Computed values

Task: estimate the r²SCAN result for the Ca-Ag-Au-In compound CaAgAu4In2 (R-3m).
Answer: hyperbolic window width 0.00 eV and mean imaginary part of the interband dielectric function from 800 to 2500 nm 45

Q: What does RPBE give for Cs2In2(Te4O10)(TeO3)2 (P-1)?
A: The formation energy is -1.1 eV atom⁻¹.

Q: What does HSE give for KNd2CuS4 (potassium neodymium copper sulfide) (Cmcm) (remark: 4f levels left out)?
A: The calculated band gap is 1.8 eV.

Q: What does r²SCAN give for SrRuO3 (C2/m) (at 600 K)?
A: The median group speed of heat-carrying modes in the direction of best heat conduction is 2.7 km/s and the median τ of heat-carrying phonons along the κ_max direction is 2.2 ps.

Task: estimate the r²SCAN+U result for PbZnMnF6 (lead zinc manganese fluoride) (P-31c).
Answer: T_CW 0.62 K

Task: estimate the r²SCAN result for the Ta-Nb-V compound Ta2NbV (P4/mmm).
Answer: DOS(E_F) 1.23 per eV per atom

Task: estimate the r²SCAN result for NaBeGaCl4 (sodium beryllium gallium chloride) (P21/m).
Answer: average atomic basin volume of sodium from Bader analysis 9.7 Å³, average atomic basin volume of beryllium from Bader analysis 1.8 Å³, average atomic basin volume of gallium from Bader analysis 25.1 Å³ and average atomic basin volume of chlorine from Bader analysis 32.2 Å³

Q: What does HSE give for Zn4B6O13 (I-43m)?
A: The calculated band gap is 5.5 eV.
In experiments on it, the band gap is 5.71 eV (UV cutoff edge in transmission).

Task: estimate the r²SCAN+rVV10 result for InP (indium phosphide) (P42/mnm).
Answer: distance between the nearest indium and phosphorus atoms 2.53 Å

Task: estimate the DD-RSH-CAM result for Mg on Y's site in YScO3 (Ibca) (site 8e at 0 0.25 0.04).
Answer: full width at half maximum of the emission band at 300 K for electron capture at charge 0 0.79 eV

Task: estimate the r²SCAN+rVV10 result for non-crystalline HfSiOx (Hf:Si = 73:27) (remark: a learned potential made the glass).
Answer: vibrational specific heat (harmonic, T = 500 K) 0.380 J g⁻¹ K⁻¹ and vibrational specific heat (harmonic, T = 600 K) 0.396 J g⁻¹ K⁻¹

Q: What does HSE give for Ni2AuSi (nickel gold silicide) (P4/mmm) (with the lattice vectors of Ni2AuGa) (remark: doubtful)?
A: The magnetization M is 0.1 μB/atom.